DFT results

Task: estimate the HSE06@PBE result for rhombohedral KNbO3 in R3m (P = 6 GPa).
Answer: theoretical smallest direct gap 4.559 eV

Q: What does PBE give for delafossite AgInO2 in R-3m?
A: The theoretical smallest direct gap is 0.907 eV.
When it is measured, the smallest direct gap is 3.0 eV (3-layer polytype, powder, diffuse reflectance).

Task: estimate the WC result for zinc-blende GaSb (P = 2 GPa).
Answer: theoretical smallest direct gap 0.217 eV
In experiments on GaSb (zinc blende, F-43m) at ambient pressure, the band gap is 0.81 eV (0 K, temperature-dependent photoluminescence).

Q: What does PBEsol give for Cs2AgSbCl6 double perovskite in Fm-3m (+2.4% (111) biaxial strain)?
A: The theoretical smallest direct gap is 2.146 eV.

Q: What does HSE03 give for hexagonal Na3P(0001) (thickness t = 17.7 Å)?
A: The theoretical smallest direct gap is 0.855 eV.

Task: estimate the HSE06@PBE result for YLuO3 in P6_3/mmc.
Answer: theoretical smallest direct gap 5.093 eV

Task: estimate the HSE06@PBE result for CsAu in Pm-3m (+2.4% biaxial strain in the (110) plane).
Answer: theoretical smallest direct gap 1.532 eV

Task: estimate the HSE06@PBE result for ZnSiN2 in R3m (-4.5% biaxial strain in the (0001) plane).
Answer: theoretical smallest direct gap 2.399 eV

Task: estimate the r2SCAN result for LiBaBiTeO6 in F-43m.
Answer: theoretical smallest direct gap 2.105 eV

Task: estimate the r²SCAN+D4 result for cristobalite-type BPO4.
Answer: theoretical smallest direct gap 8.229 eV

Task: estimate the r2SCAN result for MgCdSe2 in R3m.
Answer: theoretical smallest direct gap 1.897 eV

Task: estimate the HSE06@PBE result for GaAl2N3 in I4/mmm.
Answer: theoretical smallest direct gap 4.806 eV
In experiments on GaAl2N3 (alloy, P63mc), the band gap is 4.87 eV (film, optical transmittance and reflectance).

Task: estimate the r²SCANh result for vacancy-ordered double perovskite Cs2SnCl6 in Fm-3m (+1.2% (001) biaxial strain).
Answer: theoretical smallest direct gap 3.962 eV
In the lab, unstrained Cs2SnCl6 (Fm-3m) shows an optical gap of 4.53 eV (powder, diffuse reflectance).

Task: estimate the GW (G0W0@PBE) result for hexagonal diamond Si in P6_3/mmc.
Answer: theoretical smallest direct gap 1.601 eV
When Si (diamond structure, Fd-3m) is measured, the smallest direct gap is 3.35 eV (at Gamma point).

Task: estimate the HSE06@PBE result for cubic GaAs ([110] axis strained uniaxially by +2.4%).
Answer: theoretical smallest direct gap 0.893 eV
Experiment gives unstrained GaAs (zincblende, F-43m) a band gap of 1.42 eV (298 K).

Task: estimate the LDA result for rutile MgF2 in P4_2/mnm.
Answer: theoretical smallest direct gap 7.064 eV
In experiments on it, the optical gap is 11.8 eV (single crystal).